Calculated properties

- monoclinic Bi2MgPtO6 [P21/c]: GW (G0W0@r2SCAN) calculated minimum direct energy gap 3.04 eV, quasiparticle residue at the top of the valence band 0.76, quasiparticle renormalization factor Z at the CBM 0.79, calculated band gap in the presence of spin-orbit coupling 2.72 eV, calculated direct gap Eg,dir with spin-orbit coupling included 2.86 eV
- NaCl-type strontium monoxide, +2% isotropic strain within the (110) plane: rigid-ion Morse (force field) cell volume per atom 17.5 Å³ per atom; vs lab value: unstrained SrO (Fm-3m): volume 14.99 Å³/atom (diffraction)